We ran r²SCAN+rVV10 on orthorhombic Rb2As3 in Fmmm and found that its calculated band gap is 0.6 eV.
We ran r2SCAN on RuPt5 in C2/m and found that its calculated band gap is 0.0 eV.
When K3GaV2O8 in C2 is calculated with GW (G0W0@r²SCAN), the calculated band gap is 6.2 eV.
We ran PBEsol on trigonal ordered CoSe0.5S0.5 in P-3m1 and found that its calculated band gap is 0.0 eV.
When chalcopyrite copper aluminum disulfide in I-42d is calculated with DD-RSH-CAM with spin-orbit coupling, the calculated band gap is 3.9 eV. Experimentally, it has a band gap of 3.49 eV (chalcopyrite, 300 K, direct, electroreflectance).
When tetragonal ScFeIn5 in P4/mmm is calculated with r2SCAN, the calculated band gap is 0.0 eV.
When monoclinic AmTa2O7 in C2/m is calculated with r2SCAN, the calculated band gap is 0.3 eV.
We ran r²SCAN+rVV10 on tetragonal ZnBeSe2 in P-4m2 and found that its calculated band gap is 3.0 eV.
When NpOs2 in Fd-3m is calculated with r2SCAN, the calculated band gap is 0.0 eV. In experiments on it, the band gap is 0 eV (a metal, no gap).
We ran HSE06 on tetragonal Cs2TiBr4 in I4/mmm and found that its calculated band gap is 2.7 eV.
We ran revTPSS on CoPS3 in C2/m (remark: it relaxed far from the starting structure) and found that its calculated band gap is 0.0 eV.
We ran HSE06 on trigonal BaSi2 in P-3m1 (at 2 GPa) and found that its calculated band gap is 0.0 eV. In the lab, BaSi2 (orthorhombic BaSi2 type, Pnma) at ambient pressure shows a band gap of 1.3 eV (300 K, indirect).
When monoclinic SrSbS2I in P2_1/m is calculated with HISS, the calculated band gap is 2.8 eV.
We ran PBEsol+DMFT on orthorhombic PtRhB2 in F222 and found that its calculated band gap is 0.0 eV.
We ran DD-r²SCANH with spin-orbit coupling on tetragonal thallium monosulfide in I4/mcm and found that its calculated band gap is 1.2 eV. In experiments on it, the band gap is 1.1 eV (single crystal).
When LaIn4SnS8 in R3m is calculated with r²SCAN+rVV10, the calculated band gap is 0.0 eV.
We ran HSE06 on trigonal Cs2FeCuH6 in P-3m1 and found that its calculated band gap is 2.6 eV.
When MgPb2Zn2S5 in R3m is calculated with GW (G0W0@PBEsol), the calculated band gap is 0.8 eV.
We ran vdW-DF-cx on a (010)-oriented slab of AgOF (ca. 10 Å thick, in the ordered crystal's own setting) (remark: doubtful: the cell's symmetry or starting geometry may have kept it from a lower structure) and found that its calculated band gap is 0.2 eV.
When cubic V6CoGe in Pm-3 is calculated with r2SCAN, the calculated band gap is 0.0 eV.
We ran r2SCAN on LaSi2 in P6/mmm and found that its calculated band gap is 0.0 eV. In the lab, LaSi2 (I41/amd) shows a band gap of 0 eV (a metal, no gap).
When monoclinic CaZnTeO5 in C2/c is calculated with GW (G0W0@HSE06), the calculated band gap is 5.0 eV.
We ran PBEsol+DMFT on orthorhombic MnFe8Pt2Pd in Amm2 (remark: not the ground state) and found that its calculated band gap is 0.0 eV.
We ran HSE06 on monoclinic europium phosphate in P2_1/c and found that its calculated band gap is 2.9 eV.